compound & space group & system & observed & method & remark & result \\
\hline
AlB2-type TiB2 & P6/mmm & - & volume = 8.55 Å³/atom (diffraction) & LDA & - & volume 8.2 Å³/atom \\
ordered Na0.5Li1.5S & Pn-3m, no. 224 & - & - & PBEsol & - & volume 17.5 Å³/atom \\
half-Heusler TaCoSb & - & - & - & PBEsol & - & rise of pressure for each kelvin at fixed volume and 300 K by PBEsol 5.07 MPa/K; absolute value of the mean linear thermal expansion at 300 K by PBEsol 9.4 10⁻⁶/K \\
LiIrGa2 & Fm-3m, no. 225 & - & - & PBEsol & - & density of states within about 0.2 eV of the Fermi level 0.384 states/eV per atom; mean Fermi velocity 8.204 10⁵ m/s; shear modulus (Hill average) 43.35 GPa; Young's modulus (Hill average) 117.9 GPa; elastic constant C11 158.3 GPa; elastic constant C12 130.6 GPa \\
tetragonal magnesium fluoride & - & +2% [001] uniaxial strain & - & PET-MAD-S 1.6 (machine-learned potential) & - & energy relative to the unstrained cell 2.183 meV/atom; uniaxial stress, positive in tension 3.243 GPa \\
AuZnGe & F-43m, no. 216 & - & - & isotropic Eliashberg theory in PBEsol & - & superconducting temperature by isotropic Eliashberg theory 1.0 K \\
Ba2Cu3O4Br2 & I4/mmm & - & - & rev-vdW-DF2 & the magnetic order is undecided & net magnetic moment 0.07 μB/atom \\
ordered Mg0.5Zn0.5O & P4/mmm, no. 123 & - & Mg0.5Zn0.5O (alloy, P63mc): band gap = 4.5 eV (film) & r2SCAN+rVV10 & - & calculated least direct gap 3.74 eV \\